Simulation summary

r2SCAN+rVV10 gives orthorhombic Sb2Te2S (space group #62) a theoretical band gap of 0.44 eV. HSE06 predicts that tetragonal barium silver selenide BaAgSe2 (space group #129) has a theoretical band gap of 0.00 eV. r2SCAN+rVV10 gives rhombohedral Ge3PbC6 (space group #160) a theoretical band gap of 0.00 eV. HSE06 gives tetragonal Ti-Zr-Co compound Ti2ZrCo3 (space group #123) a theoretical band gap of 0.00 eV. GW (G0W0@HSE06) gives orthorhombic scandium niobate (space group #65) a theoretical band gap of 4.03 eV. In the lab, ScNbO4 (monoclinic wolframite-type, P2/c) shows a band gap of 4.8 eV (powder, UV-vis diffuse reflectance). HSE06 gives hexagonal PrCo(CN)6 (space group #194) (remark: 4f levels left out) a theoretical band gap of 6.00 eV. HSE06 predicts that tetragonal Cu10Zn2Sb4S13 (space group #121) has a theoretical band gap of 1.53 eV. r2SCAN+rVV10 gives orthorhombic Ba2AlSbS5 (space group #62) a theoretical band gap of 2.78 eV. As measured, it has a band gap of 2.57 eV (powder, 295 K, diffuse reflectance).